Computed values

compound	symmetry	system	method	remark	result	experimental value
La2NiAlO6	R-3	-	MACE-MPA-0 (machine-learned potential)	-	single-crystal elastic constant C44 29.37 GPa; Poisson's ratio νH in the Hill approximation 0.381; isotropic aggregate VP 5.453 km/s; polycrystalline transverse sound velocity 2.388 km/s; θD^el 354.9 K	-
C14H6N6Se	P1	-	G0W0 with the Bethe-Salpeter equation (from r²SCAN)	-	lowest zero-momentum exciton energy EX (G0W0/BSE) 1.20 eV; calculated electron–hole binding energy counted in the optical gap E_opt 0.58 eV	-
Co3Si2	R-3m	in the Co3Ge2 lattice	v2-sregTM	-	density of states N(E) averaged over approximately EF ± 0.2 eV 0.746 states/eV per atom; spin polarization ratio near the Fermi energy -48.52 %; largest local magnetic moment (spin contribution) 0.528 Bohr magnetons	-
Sc6Al2ON	Fm-3m	-	r2SCAN	-	electric field gradient (EFG) Vzz at nitrogen nuclei 0.00 ×10²¹ V/m²	-
Y2Zn3Ga2	C2/m	-	r2SCAN	-	maximum ρλ over the transport axes 19.7 ×10⁻¹⁶ Ω m²	-
NiCu	Pmma	-	r2SCAN	-	mean atomic spin moment of nickel including its induced spin density 0.43 Bohr magnetons	-
Sr5PbSe6	C2/m	-	r²SCAN+rVV10 shifted to the HSE06 gap	-	long-wavelength refractive index 2.35; high-frequency relative permittivity 5.51; real part of the complex refractive index at 589 nm 2.49; static electronic birefringence 0.001; birefringence at a wavelength of 589 nm 0.002; constringence 13	-
NiP2TeO8	P-1	-	r²SCAN+U	-	second-order elastic constant C44 20.3 GPa; second-order elastic constant C55 36.3 GPa; second-order elastic constant C66 16.7 GPa; second-order elastic constant C14 -3.8 GPa; second-order elastic constant C15 7.6 GPa; second-order elastic constant C16 8.3 GPa	-
HgS2O7	P21/c	-	r2SCAN	-	DOS effective mass md* of the conduction band 1.0 mₑ; CB effective density of states at 300 K 2.5e+19 cm⁻³; energy distance from the lowest conduction band to the next 0.17 eV; effective mass (holes) 4.7 mₑ; mh* (DOS) 6.5 mₑ; effective valence band density of states (300 K) 4.2e+20 cm⁻³	-
Y2Zn3Sn	Pmm2	-	r2SCAN	-	average QTAIM atomic volume of Y 16.9 Å^3; average QTAIM atomic volume of Zn 21.3 Å^3; average QTAIM atomic volume of Sn 30.3 Å^3	-
Zn2Pt2O7	Fd-3m	-	r2SCAN	-	Zn magnetic moment 0.04 Bohr magnetons; Pt magnetic moment 0.23 Bohr magnetons	-
CaNiPd	Imma	-	r2SCAN	-	ε′(633 nm) -6.5; imaginary part of the relative permittivity at 633 nm 17	-
SnNbSe2	P-6m2	-	r2SCAN	-	Sn 5s partial density of states at the Fermi level per eV per Sn atom 0.083; Sn 5p partial density of states at the Fermi level per eV per Sn atom 0.25; Nb 4d partial density of states at the Fermi level per eV per Nb atom 0.69; Se 4p partial density of states at the Fermi level per eV per Se atom 0.093	-
YTeS	Immm	-	r²SCAN+rVV10	-	ε′(633 nm) 3.4; imaginary part of the relative permittivity at 633 nm 1.2	-
ordered In2Sn0.125Ge0.875Te4	I-4	-	HSEsol	-	formation energy per atom -0.22 eV/atom	-
NaCl(100) [Fm-3m]/CaF2(111) [Fm-3m] interface	-	-	r²SCAN+rVV10 with HSE06 band edges	-	valence band discontinuity ΔEv (positive if higher in the film) 2.46 eV; conduction band discontinuity ΔEc (positive if higher in the film) -0.35 eV	-
MgMn2O8	P-3m1	-	r²SCAN+D3(BJ)	doubtful	directionally averaged hole effective mass (harmonic mean) 2.638 mₑ	-
SrIn2Se4	Fddd	nitrogen substitutional on selenium, 32h site at (0.01, 0.0, 0.16)	r²SCAN+rVV10 with HSE06 band edges	-	(0/-) defect level above the top of the valence band 0.87 eV; (0/-) defect level below the bottom of the conduction band 1.68 eV	-
YSc3O6	Ia-3	nitrogen substitutional on oxygen	r²SCAN with HSE06 band edges	further charges may be stable	no-phonon line energy for electron trapping by the defect in charge state 0 3.25 eV	-
Tl2U3MoO12	C2/m	-	r²SCAN+U	-	Mo-projected spin moment magnitude from a calculation with spin-orbit coupling 1.04 Bohr magnetons; total spin magnetization with SOC 1.98 μB per formula unit	-
trigonal GST	-	free holes	HSE06 + SOC	-	300 K Seebeck coefficient when doped to 1e+18 carriers per cubic centimeter 261 μV K⁻¹; 300 K Seebeck coefficient when doped to 1e+19 carriers per cubic centimeter 147 μV K⁻¹; 300 K Seebeck coefficient when doped to 1e+20 carriers per cubic centimeter 110 μV K⁻¹	-
C10H24AlN3	P-1	-	r²SCAN+rVV10	-	DOS effective mass md* of the conduction band 2.5 mₑ; CB effective density of states at 300 K 1e+20 cm⁻³; energy distance from the lowest conduction band to the next 0.51 eV; effective mass (holes) 11 mₑ; mh* (DOS) 7.0 mₑ; effective valence band density of states (300 K) 4.6e+20 cm⁻³	-
Na4GeO3	Cc	-	HSE06	-	calculated electronic band gap 2.76 eV	-
zinc-blende Si0.5Ge0.5	F-43m	-	HSE06	-	calculated electronic band gap 1.12 eV	Si0.5Ge0.5 (alloy, amorphous): optical gap 1.43 eV (film, hydrogenated a-Si,Ge:H, about 50 at.% Ge, magnetron sputtered, Tauc plot)
F-43m AlAs(110) on F-43m BeS(110)	-	-	r²SCAN+rVV10 with HSE06 band edges	-	valence band discontinuity ΔEv (positive if higher in the film) 1.69 eV; conduction band discontinuity ΔEc (positive if higher in the film) -0.406 eV	-
Mg3As2I12	P622	-	HSE06	-	formation energy per atom -0.68 eV/atom	-
Ba6Ag3Au	P21/m	-	r2SCAN	-	calculated electronic band gap 0.00 eV	-
Cr(110)/thortveitite-type Y2Si2O7(111)	-	-	r²SCAN+rVV10	the interface didn't stay intact; this method failed a lab check: a work of adhesion's change between two substrates	ideal work of separation 1.72 J/m²; metal–substrate work of adhesion Wa (not exceeding 2σ_metal) 1.72 J/m²; equilibrium contact angle 117 deg	-
In2S3	Imm2	+1% uniaxial strain along [100]	r2SCAN	-	strain energy per atom 0.495 meV per atom; σ_uniaxial (tensile > 0) 0.619 GPa	-
CuNi3Sn2Sb	Cm	neutral nickel-on-tin antisite (6-fold site), 35 atoms/cell	HSE06	-	density of states N(E) averaged over approximately EF ± 0.4 eV 0.370 states/eV per atom	-
clinopyroxene CaCoSi2O6	-	-	r²SCAN+U	-	atomic volume 11.1 A^3/atom	volume 11.09 Å³/atom (diffraction)
palmierite-type barium orthovanadate	-	-	B3LYP	-	calculated electronic band gap 5.68 eV	band gap 3.57 eV (powder, UV-vis diffuse reflectance)